When the Se(In) defect in non-crystalline InGaZnO (atomic ratio In:Ga:Zn:O = 14.3:14.3:14.3:57.1) (⟨…⟩ over sites) is calculated with DFT-HSE06 (remark: this method failed its lab check; a learned potential made the glass; often metastable), the transition level above valence band (+1/0) is 3.32 eV and the transition level below conduction band (+1/0) is -0.63 eV.
We ran DFT-r2SCAN on ZnBeSi2P4 (I-4) and found that its largest longitudinal e is 0.13 C/m², its largest longitudinal d is 0.8 pC/N, its largest shear d is 1.4 pC/N, its size of hydrostatic d is 0.0 pC/N, its largest longitudinal g is 8.2 mV m/N and its largest thickness coupling k2 is 0.1 %.
When Cu5AgF12 (P-1) is calculated with r2SCAN+U, the largest spin moment within a sphere is 0.80 μB.
When La4PbAsTe2 (P2/m) is calculated with DFT (LDA), the density of states within about 0.2 eV of the Fermi level is 0.347 states/eV per atom.
We ran HSE06 with r2SCAN's spin-orbit shift on PdS2 on GaSe and found that its calculated lower sheet's gap is 2.983 eV and its calculated upper sheet's gap is 2.214 eV.
When Pt2CuZn5 (I4/mmm) is calculated with DFT-PBEsol, the resistivity at 300 K is 9.7 μΩ cm.
We ran DFT-HSE06 on VRb2IBr5 (Imm2) and found that its sizes of the largest moments within atomic spheres (V) is 1.05 μB.
When InCd2Pd (P63/mmc) is calculated with DFT-r2SCAN, the permittivity at 633 nm (ε1) is -9.7 and the permittivity at 633 nm (ε2) is 31.
We ran DFT-r2SCAN on Mn12Nd (I-4m2) and found that its largest spin moment within a sphere without 4f moments is 3.81 μB and its best other order less best altermagnet is -17 meV per magnetic atom.
We ran HSE06+D3 on CaCl2-type CaBr2 (Pnnm) and found that its lattice constant a is 6.408 Å, its lattice constant b is 6.864 Å and its lattice constant c is 4.280 Å. In experiments on it, a = 6.584, b = 6.871, c = 4.342 Å (diffraction, on the paper's own axes).
We ran DFT-r2SCAN on Ba6IrPt (R-3) and found that its energy above hull is 32 meV/atom, its cohesive energy is 3.50 eV/atom, its density is 5.15 g/cm³ and its formation energy with spin-orbit coupling is -0.340 eV/atom.
When the BaH2TeO2F4 (100) surface (Pmn21) (16.4 Å slab) is calculated with PBEsol+D3(BJ), the surface electron affinity is 2.07 eV.
We ran r2SCAN+rVV10 with HSE06 band edges on cubic Au(111)/orthorhombic SnWO4(010) (remark: this method failed a lab check: a barrier's change between two metals on one substrate) and found that its electron barrier is 0.33 eV and its hole barrier is 1.45 eV.
We ran DFT-r2SCAN on CrRu5Si4 (P4/mmm) and found that its plasma frequency is 4.31 eV, its rms Fermi velocity is 5.58 ×10⁵ m/s, its resistivity times mean free path is 17.1 ×10⁻¹⁶ Ω m², its lowest plasma frequency is 2.84 eV, its highest plasma frequency is 4.88 eV and its resistivity times mean free path along best axis is 13.5 ×10⁻¹⁶ Ω m².
When ScAlN2 (C2/m) (-1.5% biaxial strain parallel to (100)) is calculated with DFT-r2SCAN, the energy relative to the unstrained cell is 8.210 meV/atom and the mean in-plane stress, positive in tension is -9.059 GPa.
When conduction electrons in InBi2AgS5 (Cmc21) is calculated with HSE06 + SOC, the Seebeck coefficient at 600 K (doping 1e+18 per cm³) is -581 μV/K, the Seebeck coefficient at 600 K (doping 1e+19 per cm³) is -384 μV/K, the Seebeck coefficient at 600 K (doping 1e+20 per cm³) is -200 μV/K and the Seebeck coefficient at 600 K (doping 1e+21 per cm³) is -78 μV/K.